In the gas phase, barium has a first ionization potential of 5.21 eV as a free atom. For erbium, the first ionization potential is 6.11 eV. The first ionization potential of the niobium atom is 6.76 eV. Gallium has a first ionization potential of 6.00 eV. In the gas phase, krypton has a first ionization potential of 14.00 eV as a free atom. The first ionization potential of beryllium is 9.32 eV.